## Si: silicon with 2 B added and 1 Si removed, structure 14bc1b
PBEsol results
energy relative to the starting structure: 0.03 eV

## CoSiP3 (P21, monoclinic)
r2SCAN, of the electrons alone, at long wavelengths results
n: 4.588
birefringence: 0.223

## MgPdH (P213)
DFT (PBEsol) results
phonon-limited resistivity along the most conductive direction at 300 K: 20.20 μΩ·cm
ratio of the largest to the smallest principal resistivity: 1.00
resistivity due to phonon scattering at 77 K, calculated with Ziman's formula: 2.99 μΩ·cm
temperature coefficient of resistivity (TCR) due to electron-phonon scattering at 300 K: 0.43 % per K
τ_Drude(300 K): 30.0 fs
ħω_p (PBEsol): 2.84 eV

## Al2MgSe4 (I-4, tetragonal)
r2SCAN+rVV10 results
ρ: 3.72 g/cm^3
energy relative to competing phases: -23 meV atom⁻¹
cohesive energy per atom: 4.02 eV/atom

## RuCuNb2 (P4/mmm)
WC results
N(E) within ~0.2 eV of E_F: 0.795 states/eV per atom
average Fermi velocity: 3.317 10⁵ m/s

## Rb2CaSe2O6 (R-3m, rhombohedral)
r2SCAN meta-GGA results
V/N: 17.6 Å3/atom

## α-manganese(II) selenide (Fm-3m, cubic)
DFT (PBE) results
net magnetic moment μ: 0.00 Bohr magnetons per atom

## diamond-cubic Ge (Fd-3m), at 2 GPa
PBEsol on HSE06 bands+SOC results
mean mobility of electrons over crystal directions at 300 K: 3142 cm² V⁻¹ s⁻¹
μ_p at 300 K (isotropic average): 1946 cm² V⁻¹ s⁻¹
lab value: Ge (Fd-3m) at ambient pressure: electron mobility = 3800 cm²/(V s) (298 K, pure); Ge (diamond cubic, Fd-3m) at ambient pressure: hole mobility = 0.19 m²/(V s) (298 K)

## UBi (Pm-3m)
r2SCAN+rVV10 results
elongation ratio of the Wulff shape: 1
particle flatness (Wulff model): 1
weighted surface energy of the Wulff shape: 0.71 J m-2
formation energy of a 5 nm nanoparticle: -0.086 eV/atom
Wulff shape sphericity Ψ: 0.90
proportion of the equilibrium crystal habit covered by {100} faces: 0.0 %

## Ga2PSb (P-4m2, tetragonal)
DFT (PBEsol) results
ΔE_f: -0.19 eV/atom

## Bi2Au3Pd (R-3m, rhombohedral)
r2SCAN meta-GGA results
net magnetic moment μ: 0.00 Bohr magnetons per atom

## AuAl2 (Fm-3m), on the lattice of PtAl2
revPBE results
N(E) within ~0.2 eV of E_F: 0.293 states/eV per atom
average Fermi velocity: 10.95 10⁵ m/s

## AuAlGa (R-3m), 2 + 2 superlattice
r2SCAN meta-GGA results
ΔE_f: -0.35 eV/atom

## Rh2Te (I4/mmm)
DFT (PBE) results
ρ: 9.97 g/cm^3
cohesive energy per atom: 4.79 eV/atom
density of states at the Fermi energy: 0.49 per eV per atom

## α-germanium monotelluride (R3m, rhombohedral), +1% isotropic strain within the (11-20) plane
DFT (PBEsol) results
unit-cell edge length a: 4.186 Å
lattice parameter c: 10.57 Å
ρ: 6.261 g/cm^3
nearest-neighbor distance averaged over all atoms: 2.827 Å
smallest first-neighbour distance of germanium: 2.827 Å
longest Ge bond length in the first coordination shell: 3.170 Å
lab value: unstrained GeTe (R3m): a = 4.16, c = 10.677 Å (powder XRD); unstrained GeTe (rhombohedral, low-temperature, R3m): density = 6.2 g/cm³ (experimental density)

## OsNbB2 (Amm2, orthorhombic)
time-dependent LDA results
main EELS peak energy (TDDFT): 25.8 eV

## antiperovskite PbSr3O
DFT (PBEsol) results
arithmetic mean of the Voigt and Reuss shear moduli: 37.70 GPa
isotropic Young's modulus in the Voigt–Reuss–Hill (VRH) scheme: 89.02 GPa
c11: 92.09 GPa
c12: 23.61 GPa
c44: 40.21 GPa
polycrystalline Poisson's ratio ν (Hill average): 0.180

## Pt2Li3F (R-3m, rhombohedral), wavelength: 633, thickness: 10
r2SCAN+rVV10 results
plasma energy (minimum over polarisation directions): 0.76 eV
lowest plasmon energy ħω_pl: 8.52 eV
photon-energy span of the optically clear window above the lowest-lying plasmon mode: 0.00 eV
R(633 nm): 57 %
localized surface plasmon resonance quality factor −ε_1/ε_2 at 633 nm: 1.21
lightness L*: 79

## CaNiSb (Pnma)
DFT (PBE) results
ρ: 5.82 g/cm^3
energy relative to competing phases: -36 meV atom⁻¹
cohesive energy per atom: 3.79 eV/atom
density of states at the Fermi energy: 0.58 per eV per atom

## RbTe4 (P21/c)
r2SCAN+rVV10 results
V/N: 39.8 Å3/atom

## Cs2KYBr6 (Fm-3m)
DD-r2SCANH with spin-orbit coupling results
calculated bandgap: 7.22 eV

## LuNaTe2 (Fd-3m, cubic)
DFT (PBE) results
ρ: 6.09 g/cm^3
energy relative to competing phases: 8 meV atom⁻¹
cohesive energy per atom: 3.77 eV/atom

## HgCr2O4 (mercury chromite) (Fd-3m, cubic)
r2SCAN+U, averaged at 300 K results
mean hole effective mass m_h*: 5.48 m₀

## DyLiSe2 (R-3m, rhombohedral)
HSE06 hybrid DFT results
remark: 4f levels left out
calculated bandgap: 2.34 eV

## Sn2GaTlSe6 (P1, triclinic)
r2SCAN+rVV10 results
ρ: 5.60 g/cm^3
energy relative to competing phases: 26 meV atom⁻¹
cohesive energy per atom: 3.36 eV/atom
lab value: Sn2GaTlSe6 (trigonal, R3): density = 5.6301 g/cm³ (X-ray density)

## orthorhombic germanium(II) sulfide (Pnma, orthorhombic), 2D sheet, 3L
DFT-LDA results
remark: doubtful
cleaving energy: 0.54 J m-2

## calcite LuBO3 (R-3c)
PET-OMat-S (machine-learned potential) results
bulk modulus K: 149 GPa

## RuNiLaSrO4 (I-4m2, tetragonal)
r2SCAN+U results
V/N: 13.7 Å3/atom

## GdC (Fm-3m, cubic)
HSE06 hybrid DFT results
maximum local spin moment: 6.891 μB

## NbP2 (C2/m), on the lattice of NbAs2
DFT (PBEsol) results
nearest-neighbor distance averaged over all atoms: 2.549 Å
average distance from the P site to its first coordination shell: 2.754 Å

## O3-type sodium cobalt oxide
GLLB-SC results
conduction-band effective mass: 1.43 m₀

## cubic K3Bi (Fm-3m)
PBE+D3 results
calculated bandgap: 0.27 eV